First-principles data

Q: What does r2SCAN give for spinel MnCr₂S₄ (Fd3̄m)?
A: The largest atomic moment is 4.14 μB, the magnetisation is 0.54 T and the lead of parallel spins over the best other order is -5 meV per magnetic atom.
Experimentally, it has an ordered moment of 4.7 μB (for Mn, at 4.2 K, by neutron diffraction) and a saturation moment per atom of 0.186 μB (spinel, low temperature, canted Mn sublattice).

Task: estimate the r2SCAN result for Ba₄CoFeN₄ (P6₃/m).
Answer: largest atomic moment 1.58 μB, magnetisation 0.01 T and lead of parallel spins over the best other order -24 meV per magnetic atom

Task: estimate the r2SCAN result for CoBe (Pm-3m) (remark: the magnetic order is undecided).
Answer: largest atomic moment 0.51 μB, magnetisation 0.31 T, size of the spin polarisation at Fermi level 64 % and lead of parallel spins over the best other order 3 meV per magnetic atom

Q: What does r2SCAN+U give for BiNi₂InO₆ (R3)?
A: The largest atomic moment is 1.67 μB, the magnetisation is 0.00 T and the lead of parallel spins over the best other order is -35 meV per magnetic atom.

Task: estimate the r2SCAN result for LiSr4GdAg6(AsO4)6 (P-1) (remark: the magnetic order is undecided).
Answer: largest atomic moment 6.86 μB, magnetisation 0.13 T and lead of parallel spins over the best other order 0.0 meV per magnetic atom

Q: What does r2SCAN+U give for Cu₂BeO₄ (Fd3̄m)?
A: The largest atomic moment is 1.01 μB, the magnetisation is 0.77 T and the lead of parallel spins over the best other order is 7 meV per magnetic atom.

Q: What does r2SCAN+rVV10 give for InV₄Te₈ (F4̄3m)?
A: The largest atomic moment is 1.94 μB, the magnetisation is 0.23 T, the size of the spin polarisation at Fermi level is 86 % and the lead of parallel spins over the best other order is 9 meV per magnetic atom.

Q: What does r2SCAN give for Sc₂VN₃ (P3̄m1)?
A: The largest atomic moment is 1.20 μB, the magnetisation is 0.00 T, the size of the spin polarisation at Fermi level is 0.00 % and the lead of parallel spins over the best other order is -105 meV per magnetic atom.

Task: estimate the r2SCAN+U result for NaAgCu₂O₄ (P2/m).
Answer: largest atomic moment 0.52 μB, magnetisation 0.14 T, size of the spin polarisation at Fermi level 9 % and lead of parallel spins over the best other order 8 meV per magnetic atom

Q: What does r2SCAN give for Ti₄MnIn₃ (P4/mmm)?
A: The largest atomic moment is 3.84 μB, the magnetisation is 0.07 T, the size of the spin polarisation at Fermi level is 24 % and the lead of parallel spins over the best other order is 63 meV per magnetic atom.

Q: What does r2SCAN give for ZnScO (P3) (remark: the magnetic order is undecided)?
A: The largest atomic moment is 0.23 μB, the magnetisation is 0.02 T, the size of the spin polarisation at Fermi level is 14 % and the lead of parallel spins over the best other order is 1 meV per magnetic atom.

Q: What does r2SCAN give for Zr₃Ti₂Mn₃ (R3m)?
A: The largest atomic moment is 3.25 μB, the magnetisation is 0.14 T and the size of the spin polarisation at Fermi level is 48 %.

Q: What does r2SCAN+U+rVV10 give for Bi₃Ni₄ScO₁₂ (P1)?
A: The largest atomic moment is 1.65 μB, the magnetisation is 0.00 T and the lead of parallel spins over the best other order is -59 meV per magnetic atom.

Task: estimate the r2SCAN+U+rVV10 result for BiTiSiO₅ (P1̄).
Answer: largest atomic moment 0.68 μB, magnetisation 0.00 T and lead of parallel spins over the best other order -2 meV per magnetic atom

Q: What does r2SCAN+rVV10 give for SrPbMnS4 (Fdd2)?
A: The largest atomic moment is 4.12 μB, the magnetisation is 0.00 T and the lead of parallel spins over the best other order is -21 meV per magnetic atom.

Q: What does r2SCAN give for Cu₂ZrRuO₆ (P2₁)?
A: The largest atomic moment is 1.05 μB and the magnetisation is 0.00 T.

Q: What does r2SCAN give for Ta₂Co₃Ni (R3̄m)?
A: The largest atomic moment is 1.62 μB, the magnetisation is 0.80 T, the size of the spin polarisation at Fermi level is 4 % and the lead of parallel spins over the best other order is 16 meV per magnetic atom.

Task: estimate the r2SCAN result for LaCoGe₂ (Cmcm).
Answer: largest atomic moment 1.05 μB, magnetisation 0.00 T, size of the spin polarisation at Fermi level 0.00 % and lead of parallel spins over the best other order -33 meV per magnetic atom

Q: What does r2SCAN give for Sc₂CuN (P4/nmm) (remark: the magnetic order is undecided)?
A: The largest atomic moment is 0.29 μB, the magnetisation is 0.05 T, the size of the spin polarisation at Fermi level is 42 % and the lead of parallel spins over the best other order is 0.0 meV per magnetic atom.

Q: What does r2SCAN+rVV10 give for NbV₂Se₂ (P3̄)?
A: The largest atomic moment is 1.72 μB, the magnetisation is 0.00 T, the size of the spin polarisation at Fermi level is 0.00 % and the lead of parallel spins over the best other order is -95 meV per magnetic atom.

Task: estimate the r2SCAN result for HfMnNiZn2Ge4 (P-4m2).
Answer: largest atomic moment 3.30 μB, magnetisation 0.00 T, size of the spin polarisation at Fermi level 0.00 % and lead of parallel spins over the best other order -78 meV per magnetic atom

Task: estimate the r2SCAN+U result for AlVO(BO₃) (Pnma).
Answer: largest atomic moment 2.18 μB, magnetisation 0.00 T and lead of parallel spins over the best other order -102 meV per magnetic atom

Task: estimate the HSE06 result for Ti8O13 (P-1).
Answer: largest atomic moment 0.66 μB, magnetisation 0.00 T and lead of parallel spins over the best other order -20 meV per magnetic atom

Task: estimate the r2SCAN result for Fe₆GeSi (P4/mmm).
Answer: largest atomic moment 2.72 μB, magnetisation 1.80 T, size of the spin polarisation at Fermi level 42 % and lead of parallel spins over the best other order 48 meV per magnetic atom

Q: What does r2SCAN give for CuZr₂O₅ (C2)?
A: The largest atomic moment is 0.66 μB, the magnetisation is 0.03 T and the lead of parallel spins over the best other order is -57 meV per magnetic atom.